Values from experiment

[experimental] FeCr2S4 (cubic spinel, Fd-3m, Z = 8, 15 K, neutron powder diffraction): cell volume = 994.1 Å³, or 17.75 Å³ per atom
[experimental] Li2SnSe3 (Cc, 24 atoms per cell, 173 K, diffraction): cell volume = 601.8 Å³, or 25.08 Å³ per atom
[experimental] YB6 (D2_1 (CaB6 type), Pm-3m, Z = 1): cell volume = 67.42 Å³, or 9.63 Å³ per atom
[experimental] NiMnSb (half-Heusler, F-43m, 12 atoms per cell): cell volume = 205.8 Å³, or 17.15 Å³ per atom
[experimental] U2SbN2 (I4/mmm, Z = 2, diffraction): cell volume = 186.7 Å³, or 18.67 Å³ per atom
[experimental] VBiO4 (I41/amd, Z = 4, diffraction): cell volume = 351.1 Å³, or 14.63 Å³ per atom
[experimental] As2H16C3N2O8 (C2/c, 124 atoms per cell, 293 K, diffraction): cell volume = 1060 Å³, or 8.55 Å³ per atom
[experimental] ZnHg(CNS)4 (I-4, 28 atoms per cell): cell volume = 545.1 Å³, or 19.47 Å³ per atom
[experimental] ThAs (NaCl type, Fm-3m, 8 atoms per cell): cell volume = 213 Å³, or 26.62 Å³ per atom
[experimental] UCo3B2 (CeCo3B2 type, P6/mmm, Z = 1): cell volume = 65.35 Å³, or 10.89 Å³ per atom
[experimental] Tl2Ba2CaCu2O8 (tetragonal, 2212, I4/mmm, Z = 2): cell volume = 435.8 Å³, or 14.53 Å³ per atom
[experimental] Ti2AlC (P63/mmc, Z = 2, powder, X-ray diffraction): cell volume = 110.9 Å³, or 13.86 Å³ per atom